Computed values

When Mg2AsI [R-3m] is calculated with r2SCAN, averaged at 300 K, the average hole effective mass is 1.319 m_e.

We ran r2SCAN, averaged at 300 K on RbSnSb [P63mc] and found that its average hole effective mass is 0.33 m_e.

When Sr4PbO5 [I4/m] is calculated with r2SCAN, averaged at 300 K, the average hole effective mass is 0.62 m_e.

We ran r2SCAN, averaged at 300 K on ordered Mg0.5Zn0.5O [I4_1/amd] and found that its average hole effective mass is 0.957 m_e.

We ran r2SCAN, averaged at 300 K on Tl2GeAs2S6 [P-3] and found that its average hole effective mass is 1.09 m_e.

When HgAsO3 [P-31m] is calculated with r2SCAN+D4, averaged at 300 K, the average hole effective mass is 0.80 m_e.

We ran r2SCAN+rVV10, averaged at 300 K on TlLaCd3Se5 [P3m1] and found that its average hole effective mass is 0.87 m_e.

We ran a calculation of effective masses (r2SCAN on HSE06+D3's structure, without spin-orbit coupling) on CuSbS2 [Pnma] and found that its average hole effective mass is 2.19 m_e, its electron density-of-states effective mass is 1.72 m_e, its m*_e along the lightest axis is 0.38 m_e, its electron effective mass in the heaviest direction is 0.87 m_e, its energy of the next band above the CBM at the same k-point, relative to the CBM is 0.00 eV and its DOS effective mass m_d* for holes is 2.45 m_e.

When GaSi2P [R3m] is calculated with r2SCAN, averaged at 300 K, the average hole effective mass is 0.32 m_e.

When MoSe2 [P6_3/mmc] is calculated with a calculation of effective masses (r2SCAN on HSE06+D3's structure, without spin-orbit coupling), the average hole effective mass is 0.86 m_e, the electron density-of-states effective mass is 1.85 m_e, the m*_e along the lightest axis is 0.43 m_e, the electron effective mass in the heaviest direction is 0.67 m_e, the energy of the next band above the CBM at the same k-point, relative to the CBM is 0.93 eV and the DOS effective mass m_d* for holes is 0.88 m_e. In experiments on MoSe2 (1H monolayer, P63/mmc), the electron mass is 0.8 m_e (monolayer, temperature dependence of Shubnikov-de Haas oscillation amplitude). In experiments on MoSe2 (P63/mmc), the hole mass is 0.6 m_e (monolayer, 80 K, micro-ARPES).

When hexagonal GeO2 is calculated with r2SCAN, averaged at 300 K, the average hole effective mass is 8.09 m_e.

We ran a calculation of effective masses (r2SCAN on HSE06's structure, without spin-orbit coupling) on thortveitite-type Mg2As2O7 [C2/m] and found that its average hole effective mass is 2.30 m_e, its electron density-of-states effective mass is 0.42 m_e, its m*_e along the lightest axis is 0.38 m_e, its electron effective mass in the heaviest direction is 0.47 m_e, its energy of the next band above the CBM at the same k-point, relative to the CBM is 3.61 eV and its DOS effective mass m_d* for holes is 3.21 m_e.

When beta-SrCN2 [R-3m] is calculated with r2SCAN, averaged at 300 K, the average hole effective mass is 1.16 m_e.

We ran r2SCAN, averaged at 300 K on TlIn2Cl3 [Cmcm] and found that its average hole effective mass is 0.41 m_e.

We ran r2SCAN, averaged at 300 K on rock-salt CaTe [Fm-3m] and found that its average hole effective mass is 0.61 m_e.

We ran r2SCAN+D3, averaged at 300 K on BiIBr2 [C2/m] and found that its average hole effective mass is 1.92 m_e.

When AgNO3·H2O [C2] is calculated with r2SCAN, averaged at 300 K, the average hole effective mass is 3.11 m_e.

When TlCrO3 [Pnma] is calculated with r2SCAN+U, averaged at 300 K, the average hole effective mass is 3.09 m_e.

We ran a calculation of effective masses (r2SCAN on HSE06's structure, without spin-orbit coupling) on LiGaGe2O6 [R3] and found that its average hole effective mass is 3.09 m_e, its electron density-of-states effective mass is 0.32 m_e, its m*_e along the lightest axis is 0.32 m_e, its electron effective mass in the heaviest direction is 0.33 m_e, its energy of the next band above the CBM at the same k-point, relative to the CBM is 3.68 eV and its DOS effective mass m_d* for holes is 10.19 m_e.

We ran r2SCAN+D3, averaged at 300 K on SbBr3 [R3c] and found that its average hole effective mass is 0.614 m_e.

When cubic spinel Zn2GeO4 is calculated with r2SCAN, averaged at 300 K, the average hole effective mass is 2.31 m_e.

We ran r2SCAN, averaged at 300 K on Zn2HfTiN4 [I-4] and found that its average hole effective mass is 1.34 m_e.

When USb2O6 [C2/m] is calculated with r2SCAN+rVV10, averaged at 300 K, the average hole effective mass is 1.01 m_e.

When K3SbS3 [R3m] is calculated with r2SCAN, averaged at 300 K, the average hole effective mass is 4.90 m_e.

We ran r2SCAN+rVV10, averaged at 300 K on Tl3OBr [P6_3/mmc] and found that its average hole effective mass is 0.43 m_e.

When NaTiON [Pmmn] is calculated with r2SCAN, averaged at 300 K, the average hole effective mass is 0.64 m_e.

We ran r2SCAN, averaged at 300 K on GaSeCl [Pnnm] and found that its average hole effective mass is 2.36 m_e.

We ran r2SCAN, averaged at 300 K on Se2S [C2] and found that its average hole effective mass is 0.43 m_e.

We ran r2SCAN, averaged at 300 K on MgCd2As2 [P-3m1] and found that its average hole effective mass is 0.55 m_e.

We ran r2SCAN, averaged at 300 K on Sr2HfSnO6 [R-3] and found that its average hole effective mass is 2.47 m_e.

When Tl2MgHfS4 [C2/c] is calculated with r2SCAN+rVV10, averaged at 300 K, the average hole effective mass is 0.35 m_e.

We ran r2SCAN+rVV10, averaged at 300 K on CdIn2Se4 [P-42m] and found that its average hole effective mass is 0.93 m_e.